First-principles data

- BiAgKRb (space group Amm2, no. 38): r2SCAN+rVV10 ΔHf -0.39 eV per atom
- HfY6S8 (space group Fm-3m, no. 225): r2SCAN meta-GGA real part of the dielectric function at 633 nm -3.2, imaginary part of the dielectric function at 633 nm 2.1
- WCa3N4 (space group Pnma, no. 62): HSE06 hybrid DFT calculated direct band gap 3.49 eV, calculated band gap including spin-orbit coupling 3.47 eV, calculated Eg^dir (with SOC) 3.49 eV
- BiCaLi (space group P63mc, no. 186): r2SCAN+D3(BJ) volume per atom 31.7 Å^3/atom
- AgNCO (space group Cmcm, no. 63): r2SCAN+D3(BJ) cell length b 10.94 angstrom, lattice parameter c 5.831 angstrom, density 4.242 g/cm^3, average nearest-neighbor distance 1.433 angstrom; vs measured: a = 3.88, b = 10.752, c = 5.804 Å (crystal structure redetermination, on the paper's own axes), density = 4.107 g/cm³ (orthorhombic, single crystal, X-ray density, X-ray diffraction)
- NiCsAsO4 (space group R-3, no. 148), (0001)-oriented surface: r2SCAN+U specific surface energy 0.08 J m⁻²
- Ba6P2NF3 (space group C2/m): r2SCAN+rVV10 mean atoms-in-molecules (AIM) charge on Ba 1.38 e, mean atoms-in-molecules (AIM) charge on P -1.88 e, mean atoms-in-molecules (AIM) charge on N -1.84 e, mean atoms-in-molecules (AIM) charge on F -0.90 e
- scheelite-type MoBaO4: B3LYP calculated direct band gap 5.94 eV, calculated band gap including spin-orbit coupling 5.93 eV, density 4.72 g/cm^3, decomposition energy (negative if stable) -183 meV/atom; vs measured: optical gap = 4.47 eV (scheelite, powder, ball-milled 30 min at 850 rpm, crystallite size 27 nm, UV-Vis absorption), optical gap = 4.5 eV (scheelite, powder, ball-milled 5 h at 500 rpm, crystallite size 24 nm, UV-Vis absorption), density = 4.975 g/cm³ (scheelite)